Laboratory data

Experiment gives BaTiSi3O9 (P-6c2, Z = 2, diffraction) a volume of the conventional unit cell of 373 Å³.
Experiments find that K2CdH4Se2O10 (P-1, 38 atoms per cell, diffraction) has a volume of the conventional unit cell of 499 Å³.
Experiments find that PdSb (NiAs type, P63/mmc, Z = 2) has a volume of the conventional unit cell of 81 Å³.
Experiments find that CaPH4O5F (P-1, Z = 2, diffraction) has a volume of the conventional unit cell of 250 Å³.
Experiment gives AgH5C3SIN (P-1, 48 atoms per cell, 293 K, diffraction) a volume of the conventional unit cell of 671 Å³.
Experiments find that Nd5Co21B4 (P6/mmm, Z = 1, 298 K) has a volume of the conventional unit cell of 397 Å³.
Experiment gives CuTlSe2 (chalcopyrite, I-42d, Z = 4) a volume of the conventional unit cell of 396 Å³.
Experiment gives CeRhGe3 (I4mm, 10 atoms per cell) a volume of the conventional unit cell of 194 Å³.
Experiment gives SrSnF4 (tetragonal, P4/nmm, 12 atoms per cell) a volume of the conventional unit cell of 200 Å³.
Experiments find that CaVNiP2O9 (Pnma, 56 atoms per cell, diffraction) has a volume of the conventional unit cell of 666 Å³.
Experiment gives ZrCoSn (P-62m, Z = 3, diffraction) a volume of the conventional unit cell of 157 Å³.
Experiments find that Ga2O3 (corundum, R-3c, hexagonal axes, 30 atoms per cell) has a volume of the conventional unit cell of 289 Å³.
Experiment gives PbO (red, B10 type, P4/nmm, Z = 2) a volume of the conventional unit cell of 80 Å³.
Experiment gives HC3S3Cl (P21/c, Z = 4, 295 K, diffraction) a volume of the conventional unit cell of 599 Å³.
Experiment gives K2Be2PbF8 (R-3m, hexagonal axes, Z = 3, diffraction) a volume of the conventional unit cell of 528 Å³.
Experiment gives ZnH4C4O6 (C2/c, Z = 4, 295 K, diffraction) a volume of the conventional unit cell of 616 Å³.
Experiment gives FeB (Pnma, 8 atoms per cell, 300 K, diffraction) a volume of the conventional unit cell of 66 Å³.
Experiments find that PH6AuC2S2O2 (P-1, 56 atoms per cell, 193 K, diffraction) has a volume of the conventional unit cell of 754 Å³.
Experiment gives Er2Pt (Pnma, Z = 4, diffraction) a volume of the conventional unit cell of 287 Å³.
Experiment gives GdBPd3 (Pm-3m, 5 atoms per cell, diffraction) a volume of the conventional unit cell of 71 Å³.
Experiments find that Sb (R-3m, hexagonal axes, 6 atoms per cell, diffraction) has a volume of the conventional unit cell of 181 Å³.
Experiment gives Co3O4 (H1_1 (spinel type), Fd-3m, 56 atoms per cell, diffraction) a volume of the conventional unit cell of 530 Å³.
Experiments find that Co3Sn2S2 (shandite, R-3m, hexagonal axes, 21 atoms per cell, single crystal, hexagonal setting, diffraction) has a volume of the conventional unit cell of 329 Å³.
Experiment gives Mn0.25TaS2 (alloy, P63/mmc, Z = 8, 293 K) a volume of the conventional unit cell of 480 Å³.